Computed values

In the lab, LiGaO2 (Pna21) shows a volume of 10.75 Å³/atom (diffraction). r2SCAN meta-GGA predicts that LiGaO2 in Pna21, no. 33 has a volume per atom of 10.7 Å^3/atom. rev-vdW-DF2 gives SbSeBr in Pnma a volume per atom of 28.9 Å^3/atom. r2SCAN+U gives FeAlTiO5 in Cmc21, no. 36 a volume per atom of 10.8 Å^3/atom. As measured, KH (Fm-3m) has a volume of 23.15 Å³/atom (diffraction). rVV10 predicts that KH in Fm-3m has a volume per atom of 21.8 Å^3/atom. In experiments on CsI (Pm-3m), the volume is 47.62 Å³/atom (diffraction). DFT-LDA predicts that CsI in Fm-3m has a volume per atom of 51.6 Å^3/atom. r2SCAN meta-GGA predicts that Sc6CrS8 in I4/mmm, no. 139 has a volume per atom of 18.6 Å^3/atom. optPBE-vdW predicts that ordered Mg0.8Hg0.2Se0.2Te0.8 in Imm2, no. 44 has a volume per atom of 33.6 Å^3/atom. SG4 predicts that ScCu7O12 in Im-3, no. 204 has a volume per atom of 9.3 Å^3/atom. r2SCAN+rVV10 predicts that CoBiSe in Pmn21, no. 31 has a volume per atom of 19.5 Å^3/atom. r2SCAN+U gives Y2MgVO6 in C2/m, no. 12 a volume per atom of 11.2 Å^3/atom. r2SCAN meta-GGA predicts that Sc2ZrO in Cmmm, no. 65 has a volume per atom of 17.9 Å^3/atom. r2SCAN+D4 gives BeMg4S4Te in R3m, no. 160 a volume per atom of 22.7 Å^3/atom. Experimentally, EuAu2Si2 (I4/mmm) has a volume of 19.15 Å³/atom (diffraction). r2SCAN meta-GGA predicts that EuAu2Si2 in I4/mmm has a volume per atom of 19.2 Å^3/atom. Measurements on CsH2PO4 (P21/m) find a volume of 14.67 Å³/atom (diffraction). vdW-DF2 predicts that paraelectric CsH2PO4 has a volume per atom of 15.2 Å^3/atom. r2SCAN meta-GGA gives Ag4SbS5 in I4/m, no. 87 a volume per atom of 19.3 Å^3/atom. r2SCAN+rVV10 predicts that Rb2AuBi in Cmcm, no. 63 has a volume per atom of 38.2 Å^3/atom. Experimentally, GaSe (P63/mmc) has a volume of 24.24 Å³/atom (diffraction). r2SCAN+D3(BJ) gives beta-GaSe in P63/mmc a volume per atom of 24.5 Å^3/atom. r2SCAN+rVV10 predicts that NbMoTe4 in Amm2, no. 38 ([100] axis strained uniaxially by +0.8%) has a volume per atom of 26.5 Å^3/atom. r2SCAN+U predicts that CuNiFe4O8 in C2/m, no. 12 has a volume per atom of 10.5 Å^3/atom. r2SCAN meta-GGA predicts that FeNi5Ga2 in I4/mmm, no. 139 has a volume per atom of 11.3 Å^3/atom. r2SCAN meta-GGA gives MgCd8 in I4/mmm, no. 139 a volume per atom of 21.5 Å^3/atom. r2SCAN meta-GGA predicts that Pt8Zn2Si in C2/m, no. 12 has a volume per atom of 15.2 Å^3/atom. r2SCAN meta-GGA gives La8Ru3Rh2 in C2/m, no. 12 a volume per atom of 29.9 Å^3/atom. Measurements on unstrained CsH5P2O8 (P-1) find a volume of 12.22 Å³/atom (diffraction). PET-OMat-S+D3(BJ) (machine-learned potential) predicts that CsH5P2O8 in P-1, no. 2 (+1.5% biaxial strain parallel to (100)) has a volume per atom of 12.4 Å^3/atom.